First-principles data

1. ScIrSn [F-43m]: DFT (PBEsol) (remark: without LO-TO splitting) maximum zone-center phonon frequency (no LO-TO splitting) 220 cm^-1
2. GeNb<sub>2</sub>Te<sub>4</sub> [P2<sub>1</sub>/c, No. 14]: HSE06 hybrid DFT calculated E<sub>g</sub> 0.19 eV
3. HfZnBa<sub>2</sub>Se<sub>5</sub> [Cmc2<sub>1</sub>, No. 36]: r2SCAN+rVV10 formation enthalpy -1.77 eV atom⁻¹
4. La<sub>4</sub>O<sub>3</sub>Br<sub>4</sub> [Pmm2, No. 25]: r2SCAN meta-GGA effective electron mass in the a direction 1.1 m_e, b-axis electron effective mass 1.9 m_e, electron m* (∥ c) 2.0 m_e
5. largely disordered CaCr electrode on a-ZrO<sub>2</sub>, with 2 interfacial O atoms per nm²: r2SCAN meta-GGA (remark: a learned potential made the glass; this method failed its lab check) eWF 3.567 eV
6. Cs<sub>3</sub>SbO<sub>4</sub> [Pnma, No. 62]: r2SCAN meta-GGA bulk modulus K 28 GPa
7. YLaRb<sub>2</sub>O<sub>4</sub> [P2/m, No. 10]: DFT (PBEsol) conduction-band effective mass 0.63 m_e
8. skutterudite iridium triantimonide: HSE06+SOC intrinsic conductivity normalised by the relaxation time τ at 600 K 0.0029 ×10¹⁸ per Ω m s, intrinsic conductivity normalised by the relaxation time τ at 900 K 0.064 ×10¹⁸ per Ω m s
9. MnCrScC<sub>2</sub> [C2/m, No. 12]: r2SCAN meta-GGA average Sc Bader charge 1.65 e, average Cr Bader charge 0.98 e, average Mn Bader charge 0.73 e, average C Bader charge -1.68 e
10. V<sub>2</sub>Ba<sub>3</sub>S<sub>7</sub> [P6<sub>3</sub>, No. 173]: r2SCAN+rVV10 hole effective mass along c 0.62 m_e
11. Sr<sub>6</sub>ScCrB<sub>6</sub>O<sub>18</sub> [R-3, No. 148]: r2SCAN+U √⟨u_c²⟩ of Sr at 298 K 0.080 Å, √⟨u_⊥c²⟩ of Sr at 298 K 0.081 Å, √⟨u_c²⟩ of Sc at 298 K 0.066 Å, √⟨u_⊥c²⟩ of Sc at 298 K 0.070 Å, √⟨u_c²⟩ of Cr at 298 K 0.057 Å, √⟨u_⊥c²⟩ of Cr at 298 K 0.065 Å
12. Ti4Ta2Al3C3 [C2/c]: r2SCAN meta-GGA (remark: metallic, and in good metals electrons carry most of the heat) K/μ 1.25, compressional wave velocity 7.11 km s⁻¹, sound velocity v<sub>T</sub> (shear mode) 4.42 km s⁻¹, average sound velocity 4.88 km s⁻¹, T<sub>D</sub> 603 K, κ<sub>L</sub>,min 1.5 W m⁻¹ K⁻¹
13. Si2ON2 [Cmc21], Rh on Si's site, in the growth that favours it most: r2SCAN with HSE06 band edges midgap formation energy 6.34 eV
14. rock-salt yttrium monosulphide [Fm-3m, No. 225]: r2SCANh isotropic shear modulus 47.0 GPa, polycrystalline Young's modulus E 122 GPa, isotropic Poisson ratio ν 0.300, C<sub>11</sub> 244 GPa, C<sub>12</sub> 31.1 GPa, C<sub>13</sub> 31.1 GPa [expt.: shear modulus = 48.9 GPa (from the elastic constants, on a single crystal), Young's modulus = 125.5 GPa (single crystal, isotropic average of ultrasonic single-crystal elastic constants), Poisson's ratio = 0.284 (single crystal, isotropic average of ultrasonic single-crystal elastic constants), C11 = 250 GPa, C12 = 20 GPa]
15. Fe<sub>6</sub>HfGe<sub>6</sub> [P6/mmm, No. 191]: r2SCAN meta-GGA relative change in magnetic moment per unit volumetric strain, (dM/M)/(dV/V) 0.84, bulk modulus B 144 GPa
16. PtTa [Pmma, No. 51]: r2SCAN meta-GGA formation enthalpy -0.67 eV atom⁻¹